First-principles data

Within r2SCAN meta-GGA, Rb<sub>2</sub>CuCr<sub>4</sub>O<sub>14</sub>·2H<sub>2</sub>O [#2] is found to have an incompressibility of 18 GPa. Within DFT (PBEsol), BaSrAuSb [F-43m] is found to have a lowest optical-branch frequency at the BZ center (negative for an imaginary mode) of 42.30 cm⁻¹ and a Δn (n<sub>e</sub> − n<sub>o</sub>) of 0.000. TaRuRh<sub>2</sub> [#123] was studied in r2SCAN meta-GGA, where its stiffness coefficient c<sub>11</sub> equals 427 GPa, its stiffness coefficient c<sub>12</sub> equals 242 GPa, its stiffness coefficient c<sub>13</sub> equals 206 GPa, its stiffness coefficient c<sub>33</sub> equals 457 GPa, its stiffness coefficient c<sub>44</sub> equals 204 GPa and its stiffness coefficient c<sub>66</sub> equals 222 GPa. Within r2SCAN meta-GGA, PbSb2O6-type CaSb2O6 [P-31m] is found to have a Ca RMS displacement per axis at 298 K of 0.083 angstrom, a Sb RMS displacement per axis at 298 K of 0.064 angstrom and an O RMS displacement per axis at 298 K of 0.082 angstrom. PbNpBr<sub>6</sub> [#12] was studied in r2SCAN+rVV10, where its volume magnetization μ<sub>0M</sub> equals 0.12 T. Al<sub>2</sub>O<sub>3</sub> [#12] (on the lattice of Ga2O3) was studied in GW (G0W0@r2SCAN), where its calculated E<sub>g</sub> equals 6.48 eV. When unstrained Al2O3 (θ, C2/m) is measured, the band gap is 7.4 eV. Within r2SCAN+rVV10, the tetragonal Bi<sub>2</sub>O<sub>2</sub>Te (112)/tetragonal BaMoO<sub>4</sub> (101) interface is found to have a work of interfacial separation of 0.62 J m⁻² and a shortest distance across the interface of 2.44 angstrom. Within HSE06, corrected for spin-orbit coupling, green phase BaYb<sub>2</sub>CuO<sub>5</sub> is found to have an enthalpy of formation of -2.67 eV/atom. Within r2SCAN+rVV10, RbOsH<sub>2</sub>Cl<sub>8</sub> [#2] is found to have a magnitude of e²qQ/h at the H site of 0.149 MHz and a highest H NQR frequency of 0.112 MHz. Within DFT (PBEsol), V3MoSi2Ge2 [Pmm2] is found to have a θ<sub>D</sub>^el of 380.4 K. Within r2SCAN meta-GGA, Au<sub>4</sub>In [#14] is found to have an average volume per atom of 20.3 Å3/atom. Zr<sub>3</sub>Sb<sub>4</sub> [#139] was studied in vdW-DF2 (remark: doubtful: it includes the strain energy of another functional's geometry), where its enthalpy of formation equals -0.19 eV/atom. Within optPBE-vdW, SbTeSe4 [C2/m] is found to have a N(E) within ~0.4 eV of E<sub>F</sub> of 0.330 states/eV per atom. MnFeSi<sub>8</sub> [#65] was studied in r2SCAN meta-GGA, where its calculated density equals 3.876 g/cc, its mean nearest-neighbour distance equals 2.305 angstrom, its lattice constant a equals 5.302 angstrom, its lattice constant b equals 10.22 angstrom, its length of lattice vector c equals 5.307 angstrom and its average nearest-neighbor distance around Fe (CN = 8) equals 2.303 angstrom. Within r2SCAN+U+SOC, Ca<sub>2</sub>Ni<sub>3</sub>O<sub>8</sub> [#12] (remark: The undoped crystal's own electrons and holes change the coefficient by 10 μV/K or more up to 10¹⁹ per cm³ at 900 K, and the second set's often at heavier doping and lower temperature too. Those values hang on the gap, and on giving electrons and holes the same relaxation time. HSE06 gives these bands a gap of 2.47 eV) is found to have an intrinsic σ/τ along the most conductive axis at 600 K of 0.00047 ×10¹⁸ per Ω m s, an intrinsic σ/τ along the most conductive axis at 900 K of 0.028 ×10¹⁸ per Ω m s, a σ/τ (no doping, second principal direction, T = 600 K) of 0.00031 ×10¹⁸ per Ω m s, a σ/τ (no doping, second principal direction, T = 900 K) of 0.017 ×10¹⁸ per Ω m s, an undoped electrical conductivity normalised by relaxation time τ (third principal axis, 600 K) of 2.9e-05 ×10¹⁸ per Ω m s and an undoped electrical conductivity normalised by relaxation time τ (third principal axis, 900 K) of 0.0020 ×10¹⁸ per Ω m s. Sr6RhPd [C2/m] was studied in r2SCAN+rVV10, where its stiffness coefficient c<sub>46</sub> equals -0.2 GPa. Within DFT-LDA, HfSn<sub>2</sub>WSe<sub>8</sub> [#156] is found to have a N(E) within ~0.4 eV of E<sub>F</sub> of 0.235 states/eV per atom. Within r2SCAN meta-GGA, Sc<sub>2</sub>AlSnC [#123] is found to have a stiffness coefficient c<sub>11</sub> of 209 GPa, a stiffness coefficient c<sub>12</sub> of 49.2 GPa, a stiffness coefficient c<sub>13</sub> of 68.5 GPa, a stiffness coefficient c<sub>33</sub> of 201 GPa, a stiffness coefficient c<sub>44</sub> of 83.2 GPa and a stiffness coefficient c<sub>66</sub> of 42.3 GPa. Within r2SCAN+rVV10, Ba<sub>2</sub>Mn<sub>2</sub>Bi<sub>2</sub>O [#194] is found to have a Ba-projected mean phonon frequency of 86 cm⁻¹, a Mn-projected mean phonon frequency of 171 cm⁻¹, a Bi-projected mean phonon frequency of 75 cm⁻¹ and an O-projected mean phonon frequency of 340 cm⁻¹. zinc-blende CuCl [#216] was studied in rVV10 (remark: without LO-TO splitting), where its maximum zone-center phonon frequency (no LO-TO splitting) equals 137 cm⁻¹. In the lab, it shows a highest zone-centre phonon of 166 cm⁻¹ (4.2 K, inelastic neutron scattering). Sc<sub>2</sub>SiGeO<sub>7</sub> [#8] (-0.75% biaxial strain in the (001) plane) was studied in rigid-ion Morse (force field), where its elastic strain energy equals 0.904 meV atom⁻¹ and its average of the two in-plane principal stresses (tension taken as positive) equals -1.599 GPa. BaMg2NiZn [P4/mmm] was studied in r2SCAN meta-GGA, where its reflectivity at 450 nm equals 53 %, its reflectivity at 550 nm equals 49 %, its reflectivity at 633 nm equals 46 % and its reflectivity at 650 nm equals 46 %. Within HSE06+SOC, mobile holes (h⁺) in half-Heusler ZrNiSn is found to have a Seebeck coefficient at 600 K and a carrier concentration of 1e+18 cm⁻³ of 264 μV K⁻¹, a Seebeck coefficient at 600 K and a carrier concentration of 1e+19 cm⁻³ of 476 μV K⁻¹, a Seebeck coefficient at 600 K and a carrier concentration of 1e+20 cm⁻³ of 288 μV K⁻¹ and a Seebeck coefficient at 600 K and a carrier concentration of 1e+21 cm⁻³ of 109 μV K⁻¹. CaSb<sub>2</sub>F<sub>12</sub> [#5] was studied in r2SCAN+rVV10, where its E above hull equals 7 meV atom⁻¹, its cohesion energy equals 4.10 eV/atom, its calculated density equals 4.03 g/cc and its formation energy with SOC equals -2.869 eV/atom. The (101) surface of SbPO<sub>4</sub> [#11] (O-terminated, with O and P beneath) was studied in r2SCAN+rVV10, where its outward relaxation of surface O atoms relative to the slab center equals -0.63 angstrom. Mg on Ga's site next to Si on Ga's site in β-Ga2O3 [C2/m] was studied in r2SCAN meta-GGA, where its E<sub>b</sub> ((Mg<sub>Ga</sub>-Si<sub>Ga</sub>)<sup>+</sup> formed from Mg<sub>Ga</sub><sup>0</sup> + Si<sub>Ga</sub><sup>+</sup>, > 0 is attractive) equals 0.19 eV and its E<sub>b</sub> ((Mg<sub>Ga</sub>-Si<sub>Ga</sub>)<sup>0</sup> formed from Mg<sub>Ga</sub><sup>-</sup> + Si<sub>Ga</sub><sup>+</sup>, > 0 is attractive) equals 0.50 eV. AgScTe<sub>2</sub> [#115] was studied in r2SCAN+rVV10, where its average QTAIM atomic volume of Ag equals 24.3 Å^3, its average QTAIM atomic volume of Sc equals 12.8 Å^3 and its average QTAIM atomic volume of Te equals 43.8 Å^3. Within r2SCAN meta-GGA, AlCr<sub>2</sub>S<sub>4</sub> [#227] is found to have a reflectivity at 450 nm of 22 %, a reflectivity at 550 nm of 24 %, a reflectivity at 633 nm of 19 % and a reflectivity at 650 nm of 19 %. Within AM05, InGaPBi [P3m1] is found to have a lowest optical-branch frequency at the BZ center (negative for an imaginary mode) of 35.71 cm⁻¹. C<sub>14</sub>H<sub>12</sub>N<sub>4</sub>O<sub>2</sub>S [#2] was studied in r2SCAN+rVV10, where its electric field gradient V<sub>zz</sub> at S equals 16.1 ×10²¹ V/m², its η<sub>Q</sub>(S) equals 0.51, its magnitude of e²qQ/h at the S site equals 27.0 MHz and its highest S NQR frequency equals 14.1 MHz. Within r2SCAN+rVV10, AuVO<sub>3</sub> [#148] is found to have an average volume per atom of 12.0 Å3/atom. Within HSE06 hybrid DFT, RbNaAgH<sub>3</sub> [#11] is found to have a calculated direct band gap of 3.73 eV and a calculated band-gap energy (incl. SOC) of 3.40 eV.